Simulation summary

- lutetium zirconium oxide (Lu2ZrO5) (Cmcm, #63), free holes: r²SCAN with spin–orbit coupling Seebeck coefficient (1e+18 cm⁻³ doping, 300 K) 654 uV/K, Seebeck coefficient (1e+19 cm⁻³ doping, 300 K) 456 uV/K, Seebeck coefficient (1e+20 cm⁻³ doping, 300 K) 262 uV/K, Seebeck coefficient (1e+21 cm⁻³ doping, 300 K) 93 uV/K
- SrLaCuGaO5 (Cm, #8): r²SCAN antiferromagnetic transition temperature 242 K, TMF 449 K, θCW -251 K, magnon bandwidth W 494 meV, max. magnon speed 170 km s⁻¹, slowest spin-wave velocity vsw 16 km s⁻¹
- titanium niobium silicide (TiNb2Si6) (C222, #21): r²SCAN mean density of states in a window of roughly ±0.4 eV centred on EF 0.274 states/eV per atom
- Ag-Cu compound AgCu9 (P4/mmm, #123), (110) surface, 7.3 Å film: GGA-PBEsol E_vac − EF 4.7 eV
- magnesium mercury selenide (Mg2HgSe3) (Cmc21, #36): HSEsol (remark: without LO-TO splitting) highest Γ-point phonon frequency 291 cm⁻¹
- sodium lithium palladium chloride (NaLi2PdCl6) (P1, #1): r²SCAN hole eff. mass (16° from [01−1]) 5.2 m₀, hole eff. mass (6° from [1−1−1]) 10 m₀, mh* (18° from a) 21 m₀
- ordered Zr0.5Ti0.5TaSi4 (Amm2, #38), neutral H at an interstitial site, 36-atom cell: r²SCAN maximum change in position of a host atom 0.110 Å
- D022 TaPd3, at 10 GPa: r²SCAN volume strain εV -3.851 %
- calcium silver scandium chloride (CaAgScCl6) (P-31c, #163): r²SCAN Eg (r2SCAN, no SOC) 3.19 eV
- barium indium oxide (Ba5In6O14) (Cmc21, #36): r²SCAN calculated smallest direct gap 2.43 eV
- SrB2O2(OH)4 (C2/c, #15): r²SCAN calculated smallest direct gap 6.18 eV
- manganese vanadium oxide (Mn2VO5) (C2/c, #15): r²SCAN+U (remark: without LO-TO splitting) highest Γ-point phonon frequency 882 cm⁻¹
- zirconium tin sulfide (ZrSnS3) (Pnma, #62): GW (G0W0 from r²SCAN) calculated smallest direct gap 1.80 eV, QP renormalization factor Z_VBM 0.76, quasiparticle renormalization factor Z at the CBM 0.76, calculated SOC-corrected band gap 1.80 eV, calculated lowest direct energy gap with spin–orbit effects 1.80 eV; vs measured: band gap 1.16 eV (powder, optical measurement), band gap 1.21 eV (powder, optical measurement)
- Mg-Cu-Au compound Mg2CuAu4 (I4/mmm, #139): TM average volume per atom 17 Å3/atom
- C6H4Cl3CsN2O3 (010) (P21/m, #11), terminated by O over H: r²SCAN+rVV10 perpendicular relaxation of the outermost oxygen atoms away from the slab's central plane -0.30 Å
- rubidium zinc bismuth hydride (Rb2ZnBiH) (P21/m, #11): r²SCAN+rVV10 shifted to the HSE06 gap calculated absorption onset energy minus bandgap 0.03 eV, threshold energy for direct absorption of 10 per micrometer 1.81 eV, theoretical maximum power conversion efficiency of a 0.5 μm thick solar cell from direct absorption 28.1 %
- PtAl7W12O48 (P1): r²SCAN calculated density 5.28 g/cm3, energy above the convex hull of competing phases 40 meV/atom, E_coh 6.33 eV per atom
- vanadium gallium carbide (V8GaC4) (C2/m, #12): r²SCAN shear elastic modulus 88.4 GPa, Young's modulus 233 GPa, Poisson's ratio (μ) 0.32, calculated density 6.03 g/cm3, bulk modulus −V(∂P/∂V) 216 GPa, AU 1.4
- MnCrTeO6 (C2/c, #15): r²SCAN+U ratio of bulk modulus to shear modulus 2.14, longitudinal sound velocity 6.52 km s⁻¹, speed of sound (transverse waves) 3.50 km s⁻¹, average sound velocity 3.91 km s⁻¹, TD 528 K, minimum lattice contribution to the thermal conductivity 1.5 W/m·K
- molybdenum iron phosphide (MoFe2P12) (Pbcn, #60): r²SCAN ratio of bulk modulus to shear modulus 1.18, longitudinal sound velocity 8.61 km s⁻¹, speed of sound (transverse waves) 5.44 km s⁻¹, average sound velocity 5.98 km s⁻¹, TD 732 K, minimum lattice contribution to the thermal conductivity 1.8 W/m·K
- sodium magnesium phosphide (Na3MgP) (P4/nmm, #129), spin-orbit: if heavy: phonons alone in r²SCAN, at 300 K ρph(300 K) 12.67 micro-ohm cm, r2SCAN electron mean free path at room temperature, including any spin-orbit correction 26.7 nm
- LiMoP2O7 (P21, #4): r²SCAN+U linear pressure coefficient of Eg 62.7 meV/GPa, calculated bandgap volume deformation potential αV -3.69 eV, calculated dE_g^dir/d ln V -3.30 eV, volume dependence of the magnetic moment, ∂ln m/∂ln V 0.01, bulk modulus −V(∂P/∂V) 58.8 GPa
- amorphous Zn26.2Ga19O54.8: r²SCAN with HSE06's shift (remark: a learned potential made the glass) real part of the refractive index at 633 nm 1.960
- MgRuRhSi (F-43m), (110) surface, 6.3 Å film: BEEF-vdW E_vac − EF 4.5 eV